With r2SCAN meta-GGA, we obtain for Be$_{2}$PtCo in Fm-3m a ΔE$_{hull}$ of 0.0 meV atom⁻¹, a cohesion energy of 5.06 eV per atom, an electronic density of states at the Fermi level N(E$_{F}$) of 0.22 per eV per atom, a Sommerfeld parameter γ from the bare DOS at E$_{F}$ of 2.08 mJ/(mol K²), a theoretical density of 11.23 g/cm3 and a formation energy with SOC of -0.555 eV per atom.
When Sn4Pd (Aea2) is measured, the Sommerfeld coefficient is 7 mJ/(mol K²) (at low temperatures, by relaxation calorimetry, on a single crystal). When Sn4Pd (Ccce) is measured, the formation enthalpy is -135 kJ/mol. Calculations on Sn$_{4}$Pd in P4/nbm with r2SCAN meta-GGA yield a ΔE$_{hull}$ of 73 meV atom⁻¹, a cohesion energy of 3.56 eV per atom, an electronic density of states at the Fermi level N(E$_{F}$) of 0.43 per eV per atom, a Sommerfeld parameter γ from the bare DOS at E$_{F}$ of 5.05 mJ/(mol K²), a theoretical density of 7.93 g/cm3 and a formation energy with SOC of -0.124 eV per atom.